First-principles data

| crystal | space group | system | method | remark | result | measured |
|---|---|---|---|---|---|---|
| MgZnPtO4 | Imma, no. 74 | temperature: 300 | Boltzmann equation in PET-MAD, on a structure that the potential relaxed and DFT didn't | - | coherence fraction κC/κL at 300 K (MLIP, BTE) 2 %; fraction of the scattering of heat-carrying phonons arising from four-phonon (4ph) processes at 300 K in a Boltzmann transport calculation with a machine learning interatomic potential (MLIP) 6 %; MLIP-BTE mean free path Λ50 at 50% thermal conductivity accumulation at 300 K 139.7 nm | - |
| alpha-quartz GeO2 | P3221 | - | DFT (PBEsol) | without LO-TO splitting | highest Γ-point phonon frequency 902 1/cm | highest zone-centre phonon = 960 cm⁻¹ (Raman) |